First-principles data

formula & space group & system & theory & result & experiment \\
\hline
Ba$_3$VPO$_8$ & #166 & random solid solution & hybrid DFT (HSE06) & theoretical band gap with spin-orbit coupling 5.34 eV & - \\
CdSiAs$_{1.786}$P$_{0.214}$ & #122 & random solid solution & hybrid DFT (HSE06) & theoretical band gap with spin-orbit coupling 1.54 eV & - \\
As$_6$PtRu & #12 & - & DFT (r2SCAN) & theoretical band gap with spin-orbit coupling 0.00 eV & - \\
PbBi3Ge5O14(AsO4) & P1 & - & hybrid DFT (HSE06) & theoretical band gap with spin-orbit coupling 2.97 eV; density 5.91 g/cm³; energy above competing phases 37 meV/atom & - \\
Ba6IrP & P-31m & - & r²SCAN+rVV10 & theoretical band gap with spin-orbit coupling 0.00 eV & - \\
ordered Ba$_{0.8}$Sr$_{0.2}$SnO$_3$ & #166 & - & hybrid DFT (HSE06) & theoretical band gap with spin-orbit coupling 2.62 eV & - \\
Ge$_2$IrSc & #71 & - & DFT (r2SCAN) & theoretical band gap with spin-orbit coupling 0.00 eV & - \\
Pt3Se2 & R32 & - & DFT (r2SCAN) & theoretical band gap with spin-orbit coupling 0.00 eV & - \\
CuNiAuO4 & Imma & - & r²SCAN+U & theoretical band gap with spin-orbit coupling 0.00 eV & - \\
gallium phosphide & #58 & temperature: 300, bands: hse06, carriers: holes, doping: 19 & derived from HSE06 and from r²SCAN's bands fitted to HSE06's (with spin-orbit coupling) & theoretical band gap with spin-orbit coupling 2.13 eV & GaP (zinc blende, F-43m): band gap 2.34 eV (10 K) \\
Sc$_{1.938}$Al$_{0.062}$Te$_3$ & #70 & random solid solution & hybrid DFT (HSE06) & theoretical band gap with spin-orbit coupling 0.32 eV; theoretical gap bowing -0.89 eV; bowing with spin-orbit coupling -0.65 eV & - \\
IrTi$_2$V & #131 & - & DFT (r2SCAN) & theoretical band gap with spin-orbit coupling 0.00 eV & - \\
FeIrPuU & #216 & - & DFT (r2SCAN) & theoretical band gap with spin-orbit coupling 0.00 eV & - \\
V6W3Mo & P21/m & - & DFT (r2SCAN) & theoretical band gap with spin-orbit coupling 0.00 eV & - \\
CuSc0.733Ga0.267O2 & R-3m & random alloy & hybrid DFT (HSE06) & theoretical band gap with spin-orbit coupling 3.40 eV; theoretical least direct gap 3.72 eV; theoretical gap bowing 1.28 eV & - \\
La4Te3S & Cmmm & - & r²SCAN+rVV10 & theoretical band gap with spin-orbit coupling 0.00 eV & - \\